First-principles data

Na6BiTeF (Cmcm); r2SCAN; static ε_r: 15.4
Al2 Ni1 S4 (P-3m1); r2SCAN+rVV10; net magnetic moment μ: 0.29 Bohr magnetons per atom
bulk Janus 2H-MoSSe, ε_biax = +1% in the (0001) plane; GFN1-xTB (tight binding) (remark: doubtful: it relaxed to a cell whose proportions differ from the given one's by over 8%); calculated band gap E_g: 0.95 eV; vs experiment: MoSSe (P3m1): band gap = 1.96 eV (film, 1 layer, 13 K, scanning tunnelling spectroscopy)
wurtzite indium mononitride, at 3 GPa; PBEsol (remark: without LO-TO splitting); highest-frequency Γ mode without LO–TO splitting: 577 cm⁻¹; vs experiment: InN (F-43m): highest zone-centre phonon = 457 cm⁻¹ (film, Raman scattering)
F at a three-coordinated site adjacent to Ti in HfO2 (Δμ(O) = −4.5 eV); r2SCAN (Freysoldt) (remark: Fermi level 2 eV below the conduction edge); ΔE_f: -1.47 eV
B2 P1 Sb1 (R3m), under uniaxial strain of -3% in the [0001] direction; PBEsol; strain averaged over the two transverse directions: 0.425 %
RbAg3Br4 (Pmn21); r2SCAN; D_calc: 4.52 g/cm³; ΔE vs. competing phases: 48 meV/atom; atomization energy per atom: 2.63 eV/atom
Al2 B1 C1 (R-3m); r2SCAN; V/N: 11.0 A^3/atom
Si1 W1 (P-6m2); LDA; D(E) averaged from about 0.2 eV below to about 0.2 eV above E_F: 0.322 states/eV per atom; average Fermi velocity: 5.034 10⁵ m/s
Cl6 Co1 Cu1 Rb2 (I4/mmm); HSE06; calculated minimum direct band gap: 2.29 eV
zinc-blende BeS (F-43m); r2SCAN; static ε_r: 7.1
Hg1 S2 Zn1 (P-4m2); PBE; energy of mixing ΔE_mix (reference states: ZnS and HgS, both in space group F-43m): 20.45 meV/atom